First-principles data

Formula, Symmetry, System, Method, Computed smallest direct gap [eV], lab value
rutile-type silicon dioxide, -, -, DFT (PBEsol), 5.372, "optical gap = 8.75 eV (single crystal, 290 K, optical absorption threshold)"
NaMgAs, P4/nmm, -, DFT (PBEsol), 1.004, -
InOF (indium oxyfluoride), R-3m, -, HSE06@PBE, 3.450, -
ordered Ga0.5Al0.5N, R3m, at p = 3 GPa, GLLB-SC, 4.505, -